Computed values

According to r2SCAN meta-GGA, AgPb₂Hg₂O₆ (space group C2/m) has a density of 8.30 g/cm³, a cohesive energy of 3.02 eV/atom and a states at Fermi level of 0.119 per eV per atom.
According to r²SCAN+rVV10, ReO2N (space group Cmcm) has a lowest optical vibration at Γ of 69 cm⁻¹, a highest vibration at Γ, with the longitudinal shift of 1245 cm⁻¹ and a mean frequency of the polar vibrations of 652 cm⁻¹.
According to r²SCAN+rVV10, VBrCl (space group P6₃mc) has a largest atomic moment of 2.45 μB, a magnetisation of 0.00 T and a lead of parallel spins over the best other order of -43 meV per magnetic atom.
At the DFT-LDA level, magnesium aluminum oxide spinel ((001) plane strained biaxially by -4.5%, remaining dimensions unchanged) shows a mean electron effective mass of 0.41 electron masses.
According to HSE06 hybrid DFT, CsI₃Br₃ (space group P1) has a calculated least direct gap of 2.62 eV.
According to r2SCAN meta-GGA, LaCo₂Al₂ (space group I4/mmm) has a volume of 17.5 Å³ per atom.
At the r²SCAN+rVV10 level, MoB₂O₆ (space group Cm) shows a static dielectric constant of 6.1.
In the lab, unstrained Y (P63/mmc) shows a volume of 33.01 Å³/atom (diffraction). According to MACE-MPA-0 (machine-learned potential), hcp yttrium (space group P6₃/mmc) (+0.75% isotropic strain within the (11-20) plane) has a volume of 32.8 Å³ per atom.
According to GGA-PBE, Ba₂FeH₆ (space group Fm-3m) has a volume of 13.6 Å³ per atom.
At the GGA-PBEsol level, Ga₂AlPAs₂ (space group Pm) ((001) plane strained biaxially by +2%, remaining dimensions unchanged) shows a hole mass (harmonic mean over directions) of 0.138 m_e, an energy relative to the unstrained cell of 9.877 meV/atom and a mean in-plane stress, positive in tension of 3.497 GPa.
At the r²SCAN+rVV10 level, BaZnSn (space group P6₃/mmc) shows a bulk modulus of 42 GPa.
At the PBEsol, from the optical spectrum level, YCuSi (space group P6₃/mmc) (wavelength: 633, thickness: 10) shows a plasma energy of the free electrons of 3.18 eV.
According to r2SCAN meta-GGA, Lu2RuTe2 (space group I-42d) has a net magnetic moment of 0.00 μB per atom.
At the NEVPT2 level, CaAlB₃O₇ (space group Cmme) shows an energy of Cr³⁺'s ⁴T2 band of 2.16 eV and an energy of Cr³⁺'s ⁴T1(F) band of 3.42 eV.
At the r²SCAN+U level, V3Tc2F15 (space group P1) shows a density of 4.06 g/cm³.
Experimentally, Re (P63/mmc) has a volume of 14.71 Å³/atom (diffraction). At the PET-MAD-S 1.6 (machine-learned potential) level, Re (space group Fm-3m) shows a volume of 14.7 Å³ per atom.